Simulation summary

With r2SCAN+rVV10, we obtain for Mn$_{2}$CuTlTe$_{4}$ in Imm2, No. 44 an E$_{form}$ of -0.3 eV/atom.
Calculations on TcV$_{2}$Si in Ama2, No. 40 with r2SCAN yield a density ρ of 7.35 g/cc, an energy above the convex hull of competing phases of -25 meV per atom, a cohesive energy of the solid of 5.72 eV/atom and an electronic density of states at the Fermi level N(E$_{F}$) of 0.53 per eV per atom.
Calculations on InGaS2 in C2/m with r2SCAN yield a calculated E$_{gap}$ of 0.0 eV.
With r2SCAN+rVV10, we obtain for ZnCl$_{2}$ in I$\bar{4}$2d, No. 122 an E$_{form}$ of -1.4 eV/atom. Experimentally, ZnCl2 (I-42d) has a formation enthalpy of -415.3 kJ/mol, or -1.435 eV/atom (α, 298 K).
With PBE+D3(BJ), we obtain for a sheet of CuCl in P42/ncm (3 layers) a cleavage energy of 0.3 J/m2.
With PBE, we obtain for Fe$_{2}$CaO$_{4}$ in C222$_{1}$, No. 20 a calculated E$_{gap}$ of 1.3 eV. As measured, Fe2CaO4 (orthorhombic, Pnma) has a band gap of 1.9 eV.
Calculations on ZnAlSbSe in Pmn21 with HSE06 yield a magnetic moment per atom of 0.0 μB/atom.
Calculations on InBaPF in R$\bar{3}$m, No. 166 with r2SCAN, from the elastic constants yield a polycrystalline P-wave velocity V$_{P}$ of 4.38 km s⁻¹, a polycrystalline transverse sound velocity of 2.48 km s⁻¹ and a Debye temperature (T$_{D}$) derived from the elastic tensor of 279 K.
With r2SCAN+rVV10, we obtain for Sn$_{2}$CsBr$_{5}$ in I4/mcm, No. 140 a conduction-band density of states effective mass of 1.13 m₀, an electron effective mass in the lightest direction of 0.29 m₀, an energy of the next band above the CBM at the same k-point, relative to the CBM of 0.48 eV, a density of states effective mass of holes m$_{dh}$ of 6.07 m₀, a minimum eigenvalue of the hole effective-mass tensor of 2.41 m₀ and a hole effective mass in the heaviest direction of 4.29 m₀.
Calculations on V$_{3}$Na$_{3}$O$_{8}$ in P$\bar{3}$m1, No. 164 with r2SCAN+U yield a maximum spin polarization of the current over all directions of 0.0 %, a largest altermagnetic band splitting of 0.00 eV and an average altermagnetic spin splitting of 0.000 eV.
Calculations on HgGdNaF$_{6}$ in P3, No. 143 with r2SCAN yield an E$_{form}$ of -3.2 eV/atom.
Calculations on La$_{4}$PI$_{5}$ in Pmmn, No. 59 with r2SCAN+rVV10 yield an E$_{form}$ of -1.7 eV/atom.
With PBEsol, we obtain for Cd$_{2}$TeSe in Cm, No. 8 a G$_{Hill}$ of 13.94 GPa, a modulus of elasticity (Hill average) of 37.96 GPa, a frequency of the highest optical mode at Γ in the computed cell of 174.6 cm-1, a mixing energy relative to CdSe and CdTe in the P63mc structure of 14.01 meV per atom, a Poisson's ratio (Voigt–Reuss–Hill average) of 0.362 and a polycrystalline longitudinal sound velocity of 3.344 km s⁻¹.
With r2SCAN linear response, Monte Carlo, we obtain for Fe$_{2}$Ca$_{3}$O$_{5}$Br$_{2}$ in I4mm, No. 107 a Néel point calculated by the linear-response method of 484 K.
Calculations on SnMoTi$_{2}$ in Cmcm, No. 63 with PBEsol yield a thermal pressure coefficient at room temperature (PBEsol) of 3.68 MPa/K.
With PET-OMAD-S (machine-learned potential), we obtain for ZnNaAs in P4/nmm, No. 129 a volume per atom of 20 Å^3/atom.
With r2SCAN, we obtain for InAuMg in P$\bar{6}$2m, No. 189 a density ρ of 9.21 g/cc, a cohesive energy of the solid of 2.93 eV/atom and an electronic density of states at the Fermi level N(E$_{F}$) of 0.30 per eV per atom.
With PW91, we obtain for Zn$_{2}$Li$_{5}$ in R$\bar{3}$m, No. 166 an E$_{form}$ of -0.1 eV/atom.
With r2SCAN, we obtain for CuMnVO6 in P3 a calculated minimum direct energy gap of 0.43 eV.
Calculations on 2H-NbTe2 in P63/mmc with r2SCAN+rVV10 yield a spectral width of the hyperbolic region of 0.02 eV, a C* of 7, a L* value of 69, an a* of -4, a color coordinate b* of 6 and a lowest plasma energy E$_{p}$ over electric-field directions of 0.39 eV.
Calculations on hexagonal close-packed Zn with PBE yield a volume per atom of 15 Å^3/atom. Experiment gives Zn (P63/mmc) a volume of 15.21 Å³/atom (diffraction).
Calculations on ScB3C3 in R3c (no spin) with PBE yield a density ρ of 3.49 g/cc, a cohesive energy of the solid of 6.59 eV/atom and an electronic density of states at the Fermi level N(E$_{F}$) of 0.11 per eV per atom.
With r2SCAN+U, we obtain for Fe$_{2}$O$_{3}$ in I4$_{1}$/amd, No. 141 a largest local moment of 3.91 Bohr magnetons, a saturation magnetisation μ_0M_s of 1.04 T and an energy of the lowest non-ferromagnetic order relative to the ferromagnetic state of -168 meV per magnetic atom. As measured, Fe2O3 (maghemite (gamma)) has a saturation magnetisation of 0.478 T. As measured, Fe2O3 (α, corundum, R-3c) has an ordered moment of 5 μB (for Fe, approximate, neutron diffraction).
Calculations on orthorhombic Ta3GdGe in Pmmn with r2SCAN yield a volume per atom of 20 Å^3/atom.
Calculations on Ga$_{4}$Pt$_{3}$Ba in P4/mmm, No. 123 (ISPIN = 1) with r2SCAN yield a G-modulus of 24 GPa and a modulus of elasticity of 66 GPa.
Calculations on Mg3CdZn2O6 in Cm (+2.4% biaxial strain in the (001) plane) with PBEsol+U (remark: doubtful: it includes the strain energy of another functional's geometry) yield an elastic strain energy of 10.29 meV per atom.
With PET-OMAD-S (machine-learned potential), we obtain for Ca$_{4}$TeS$_{3}$ in Pm$\bar{3}$m, No. 221 a volume per atom of 25 Å^3/atom.
Calculations on Pb$_{8}$CdCs$_{6}$ in R$\bar{3}$, No. 148 with r2SCAN+rVV10 yield an E$_{form}$ of -0.3 eV/atom.
Calculations on RuTiCN in P3m1, No. 156 (fixed TiHfCN cell) with PBEsol yield a mean NN distance of 1.963 Å and an average Ru-site bond length (6 nearest neighbors) of 2.320 Å.
With G₀W₀@HSE06, we obtain for Bi$_{2}$LaLi$_{3}$ in P$\bar{3}$m1, No. 164 (start: HSE06) a minimum direct energy gap E$_{g}$ from HSE06-based G₀W₀ of 1.26 eV and a difference between the lowest direct and fundamental band gaps (E$_{dir}$ − E$_{g}$) from G₀W₀ on top of HSE06 of 0.87 eV.
Calculations on cubic BaF$_{2}$ with PET-OMat-S (machine-learned potential) yield a volume per atom of 21 Å^3/atom. When it is measured, the volume is 19.86 Å³/atom (diffraction).
Calculations on TaBa$_{2}$TlO$_{6}$ in I4/m, No. 87 with r2SCAN yield a density ρ of 8.40 g/cc, an energy above the convex hull of competing phases of -38 meV per atom and a cohesive energy of the solid of 5.79 eV/atom.